Computed values

HSE06+SOC predicts that conduction electrons in AgBi$_3$O$_2$(PO$_4$)$_2$ (space group P1) has a maximum power factor divided by relaxation time at 300 K of 7.0 ×10¹⁰ W/(m K² s), a maximum power factor divided by relaxation time at 600 K of 15 ×10¹⁰ W/(m K² s) and a maximum power factor divided by relaxation time at 900 K of 21 ×10¹⁰ W/(m K² s).
DFT (PBEsol) gives Ta$_2$NbN$_3$ (space group P6$_3$/mmc) a resistivity ρ at 300 K of 18 uOhm cm.
DFT (r2SCAN) predicts that Sr$_3$Al$_3$Si$_2$ (space group Cmcm) has an incompressibility of 47 GPa.
DFT (r2SCAN) predicts that VRuCoCd (space group P4mm) has an incompressibility of 181 GPa.
DFT (r2SCAN) predicts that LaYAu$_3$ (space group Cmcm) has a spectral width of the indefinite-permittivity range of 0.00 eV and a mean imaginary dielectric constant ε₂ due to interband transitions at wavelengths of 800 to 2500 nm of 42.
DFT (r2SCAN) predicts that La$_2$Y$_2$Pt$_3$ (space group I2$_1$3) has a volume of 25 A^3/atom.
DFT (PBEsol) predicts that B$_5$N$_2$PAs$_2$ (space group Cm) has a minimum optical phonon frequency ω$_{min}$ at the Γ point (imaginary modes negative) of 153.3 cm⁻¹.
r²SCAN+rVV10 gives SiB$_6$CP$_6$(11$\bar{2}$0) surface (space group R3m) a surface energy per unit area of 2.4 J/m².
r²SCAN+rVV10 gives Ag(001)/ScB$_2$(10$\bar{1}$1) (aluminium diboride type) a work of separation of 2.22 J/m², a work of adhesion (limited to the metal's work of cohesion) of 2.22 J/m², a contact angle θ of 44 ° and an interlayer distance at the interface of 2.07 angstrom.
r²SCAN+rVV10 predicts that Rb$_2$KGdI$_6$ (space group C2) has an energy above the hull (EAH) of 57 meV atom⁻¹, a cohesive energy of the solid of 3.19 eV per atom, a density of 3.86 g/cm^3 and a DFT+SOC formation energy of -1.619 eV per atom.
r²SCAN+rVV10 gives K3TbBi2Te6 (space group C2/m) a hole mass along the a-axis of 0.67 m0, an effective mass of holes in the b direction of 0.71 m0 and a hole effective mass m$_h$* normal to the (001) plane of 13 m0.
hybrid DFT (HSE06) predicts that PbIr2S6 (space group P-31m) has a calculated energy gap of 0.0 eV.
r²SCAN+U predicts that AgCu$_3$Co$_4$O$_{12}$ (space group Im$\bar{3}$) has an optical dielectric constant (real part, 633 nm) of 11 and an absorptive part ε$_2$ of the complex permittivity for 633 nm light of 5.1.
r²SCAN+U predicts that CaFeV(P$_2$O$_7$)$_2$ (space group P1) has a stiffness matrix element C$_{24}$ of 7.3 GPa, a stiffness matrix element C$_{25}$ of -10.3 GPa, a stiffness matrix element C$_{26}$ of 9.8 GPa, a stiffness matrix element C$_{34}$ of 2.5 GPa, a stiffness matrix element C$_{35}$ of 16.0 GPa and a stiffness matrix element C$_{36}$ of 12.6 GPa.
DFT (r2SCAN) predicts that TiNb$_6$Pt (space group Amm2) has a ΔE$_f$ of -0.2 eV per atom.
r²SCAN+U+rVV10 gives Rb$_2$VBr$_6$ (space group Immm) a Pugh ratio (K/G) of 2.35, a longitudinal sound velocity of 2.59 km/s, a transverse sound velocity of 1.35 km/s, an average sound speed v$_{avg}$ of 1.51 km/s, a θ$_D$ of 143 K and a κ$_{min}$ of 0.30 W m-1 K-1.
DFT (r2SCAN) predicts that ScRhGa$_4$ (space group Cmcm) has an imaginary dielectric function ε$_2$ (interband only) at 0.5 eV of 50, an imaginary dielectric function ε$_2$ (interband only) at 0.75 eV of 50, an imaginary dielectric function ε$_2$ (interband only) at 1 eV of 40, an imaginary dielectric function ε$_2$ (interband only) at 1.25 eV of 31, an imaginary dielectric function ε$_2$ (interband only) at 1.5 eV of 31 and an imaginary dielectric function ε$_2$ (interband only) at 2 eV of 27.
hybrid DFT (HSE06) gives Pb$_5$SnS$_6$ (space group C2/m) a calculated direct gap E$_g$^dir of 0.52 eV, a calculated band gap in the presence of spin-orbit coupling of 0.11 eV and a calculated minimum vertical band gap in the presence of SOC of 0.11 eV.
r²SCAN+rVV10 gives MoSeS (space group P$\bar{6}$m2) a mean Mo on-site force constant of 383 N/m, a mean Se on-site force constant of 199 N/m and a mean S on-site force constant of 197 N/m.
MACE-MPA-0 (machine-learned potential) predicts that wurtzite CdS has a volume of 26 A^3/atom. In the lab, it shows a volume of 25.12 Å³/atom (diffraction).
r²SCAN+rVV10 gives I-42d AgInTe2(001) on F-43m CdTe(100), fit 2 a work of separation of 1.37 J/m², a closest atomic contact across the interface of 2.79 angstrom and a potential step due to the interface dipole of -0.13 eV.
r²SCAN+U and HSE06 predicts that Mn$_2$FeF$_6$ (space group P4$_2$/mnm) has a low-frequency dielectric constant of 7.
DFT (r2SCAN) predicts that Sr5Rh2Bi (space group I4/mcm) has a calculated band gap in the presence of spin-orbit coupling of 0.00 eV.
DFT (r2SCAN) gives TlV$_5$S$_8$ (space group Cm) a Curie temperature of 248 K, a T$_{MFA}$ of 534 K, an asymptotic Curie temperature of 335 K, a magnon band width of 274 meV, a D$_{sw}$ of 724 meV Å² and an exchange stiffness parameter of 2.3 pJ/m.
OFR2 predicts that α-Zn$_2$V$_2$O$_7$ has a calculated energy gap of 2.5 eV.
DFT (r2SCAN) gives Ni$_6$Zn$_5$Ge (space group Cmmm) an unscreened Drude plasma energy of 5.80 eV, a minimum unscreened plasma energy over polarizations of 4.60 eV, a position of the lowest plasmon resonance of 14.05 eV, a −Re(ε)/Im(ε) at a wavelength of 633 nm of 0.43, a total solar absorptance of an opaque surface of 38 % and a visible transmittance T$_{vis}$ at a film thickness of 10 nm of 38 %.
DFT (r2SCAN) predicts that Ti$_2$BiSe (space group P2$_1$/c) has a Se 4p electron count per atom (filled states) of 4.6 and a mean energy of the filled selenium 4p states measured from the Fermi level of -4.98 eV.
DFT (r2SCAN) predicts that CaLa$_2$Ag$_2$Al$_7$ (space group R$\bar{3}$m) has an imaginary dielectric function ε$_2$ (interband only) at 0.5 eV of 42, an imaginary dielectric function ε$_2$ (interband only) at 0.75 eV of 39, an imaginary dielectric function ε$_2$ (interband only) at 1 eV of 34, an imaginary dielectric function ε$_2$ (interband only) at 1.25 eV of 35, an imaginary dielectric function ε$_2$ (interband only) at 1.5 eV of 36 and an imaginary dielectric function ε$_2$ (interband only) at 2 eV of 29.
DFT (r2SCAN) gives Zr$_4$In$_2$CN (space group P$\bar{3}$m1) an imaginary dielectric function ε$_2$ (interband only) at 3 eV of 11 and an imaginary dielectric function ε$_2$ (interband only) at 5 eV of 9.7.
DFT (r2SCAN) gives YSc$_5$In$_6$(0 1 1) surface (space group Immm) (In termination above Y) a work function of 3.4 eV.
DFT (r2SCAN) gives K2MgTe2 (space group Ibam) (no spin) an incompressibility of 18 GPa.
DFT (r2SCAN) predicts that LaSc$_5$Ag$_4$ (space group P4/mmm) has a stiffness matrix element C$_{11}$ of 100 GPa, a stiffness matrix element C$_{12}$ of 51.5 GPa, a stiffness matrix element C$_{13}$ of 49.7 GPa, a stiffness matrix element C$_{33}$ of 88.3 GPa, a stiffness matrix element C$_{44}$ of 39.9 GPa and a stiffness matrix element C$_{66}$ of 38.5 GPa.